Calculations on Er2Mn2O7 (Fd-3m) with r2SCAN yield a V/N of 10.8 Å³ per atom. In experiments on it, the volume is 10.94 Å³/atom (diffraction).

With PBEsol, we obtain for Zr₂Pt₂GaSb (I4̄2d) (+0.8% uniaxial strain along [110]) a V/N of 20.4 Å³ per atom.

Calculations on Ca2PtGe3 (P6/mmm) with r2SCAN yield a V/N of 21.8 Å³ per atom. As measured, it has a volume of 21.75 Å³/atom (diffraction).

Calculations on Ca₂Rh₅B₂Bi (P4/mbm) with r2SCAN yield a V/N of 15.1 Å³ per atom.

With r2SCAN, we obtain for L12-ordered CoPt₃ a V/N of 14.5 Å³ per atom. Measurements on it find a volume of 14.06 Å³/atom (diffraction).

With r²SCANh, we obtain for tetragonal magnesium hydride a V/N of 10.0 Å³ per atom. Experiment gives MgH2 (P42/mnm) a volume of 10.27 Å³/atom (diffraction).

With SevenNet-0 (machine-learned potential), we obtain for Y₆Sc₂CN (P4/mmm) a V/N of 24.4 Å³ per atom.

With r²SCAN+D3, we obtain for Heusler alloy Ru₂TiGe a V/N of 13.6 Å³ per atom.

Calculations on Nb₂Ni₃Co (R3̄m) with r2SCAN yield a V/N of 12.6 Å³ per atom.

Calculations on MnCoRhGa (F4̄3m) with r2SCAN yield a V/N of 12.8 Å³ per atom.

With PBEsol, we obtain for KLiO (Cmce) a V/N of 14.5 Å³ per atom.

Calculations on TiV₂SiC₄ (Pmm2) with r2SCAN yield a V/N of 11.5 Å³ per atom.

Calculations on MoClI₃ (P6₃mc) with HSE06+D3 yield a V/N of 45.2 Å³ per atom.

With MS2, we obtain for VSi (Fm3̄m) a V/N of 14.3 Å³ per atom.

With PBEsol, we obtain for CaCuAsN (P4/nmm) a V/N of 15.4 Å³ per atom.

Calculations on VRh2Ni (P4/mmm) with PBEsol yield a V/N of 12.5 Å³ per atom.

Calculations on Y₃LuZn₂In₂ (P4̄m2) with PBEsol yield a V/N of 23.4 Å³ per atom.

Calculations on Sr₃MgGe₂O₈ (C2/c) with r2SCAN yield a V/N of 13.5 Å³ per atom.

With HSE06+D3, we obtain for C₂₀H₁₆Br₂ (P1̄) a V/N of 10.7 Å³ per atom. In experiments on C20H16Br2 (P-1), the volume is 10.60 Å³/atom (133 K, diffraction).

Calculations on Li₃Ca₂TaO₆ (C2/m) with r2SCAN yield a V/N of 11.4 Å³ per atom.

With r2SCAN, we obtain for Ru₄Zn₂Si₃ (P4/mmm) a V/N of 12.8 Å³ per atom.

Calculations on Fe₃W₄N₈ (C2/m) with r2SCAN yield a V/N of 10.2 Å³ per atom.

With r2SCAN, we obtain for Mg₂NiIr (Fm3̄m) a V/N of 14.2 Å³ per atom.

Calculations on Ca₂SeTe (P4/mmm) with N12 yield a V/N of 28.4 Å³ per atom.

Calculations on GeSi₃ (R3m) (-0.8% biaxial strain in the (0001) plane) with LDA yield a V/N of 20.3 Å³ per atom.

With Stillinger-Weber (force field), we obtain for CdHg₄SeTe₄ (Imm2) a V/N of 32.5 Å³ per atom.

Calculations on La3Al4Ge2 (P-62m) with AM05 yield a V/N of 22.3 Å³ per atom.

With r²SCAN+rVV10, we obtain for C₅H₃N₂S₂ (P2₁) a V/N of 11.6 Å³ per atom. When it is measured, the volume is 12.43 Å³/atom (296 K, diffraction).

With r²SCAN+U, we obtain for YFeGe₂O₇ (C2/m) a V/N of 12.4 Å³ per atom. When YFeGe2O7 (P21/m) is measured, the volume is 12.26 Å³/atom (diffraction).

Calculations on CuAg₃Br₄ (P4̄3m) with LDA yield a V/N of 26.2 Å³ per atom.

With r2SCAN, we obtain for Ca₇Pd₂Ag₂ (Imm2) a V/N of 28.6 Å³ per atom.

Calculations on CeC2 (I4/mmm) with r2SCAN yield a V/N of 14.9 Å³ per atom. Experimentally, it has a volume of 16.21 Å³/atom (diffraction).